First-principles data

With HSE06, we obtain for the (010) facet of orthorhombic Fe-Ni compound FeNi5 in Cmmm (15.6 Å thin film) (remark: doubtful) a spin polarisation of the electronic states near the Fermi level of -31.99 %. Calculations on double perovskite NbDyBa2O6 with PBEsol yield a spin polarisation of the electronic states near the Fermi level of -99.90 % and a maximum spin magnetic moment on a single atom of 4.831 Bohr magnetons. Calculations on hexagonal Eu-Pd-Cu-Zn compound Eu4PdCuZn2 in P-6m2 with r²SCAN+D3(BJ) yield a spin polarisation of the electronic states near the Fermi level of 49.15 %, a shear modulus (VRH average) of 11.34 GPa, a Hill-averaged Young's modulus of 30.13 GPa, an elastic constant C11 of 58.01 GPa, an elastic constant C12 of 39.85 GPa and an elastic constant C13 of 16.77 GPa. Calculations on tetragonal Fe2Pr2O3Se2 in I4/mmm with PBEsol yield a spin polarisation of the electronic states near the Fermi level of 69.38 % and a maximum spin magnetic moment on a single atom of 2.804 Bohr magnetons. With r2SCAN, we obtain for CoSc3N in Pm-3m a spin polarisation of the electronic states near the Fermi level of 32.37 % and a maximum spin magnetic moment on a single atom of 1.831 Bohr magnetons. With WC, we obtain for gamma′-AlNi3 in Pm-3m (+1.2% equibiaxial strain in (110)) (remark: doubtful: the smearing may have much effect on the result) a spin polarisation of the electronic states near the Fermi level of -35.16 % and a maximum spin magnetic moment on a single atom of 0.240 Bohr magnetons. When unstrained AlNi3 (cubic Cu3Au type (L1_2), Pm-3m) is measured, the ordered moment is 0.075 μB (for Ni, magnetisation). With OFR2, we obtain for orthorhombic CaIrO3 (calcium iridium oxide) in Cmcm (remark: doubtful) a spin polarisation of the electronic states near the Fermi level of -13.02 %. Calculations on rhombohedral CaLa2RhO6 (calcium lanthanum rhodium oxide) in R-3 (-0.75% equibiaxial strain in (0001)) with PBEsol yield a spin polarisation of the electronic states near the Fermi level of -84.02 %, a maximum spin magnetic moment on a single atom of 0.539 Bohr magnetons, an energy relative to the unstrained structure of 1.184 meV per atom and a mean biaxial stress (tension positive) of -1.944 GPa.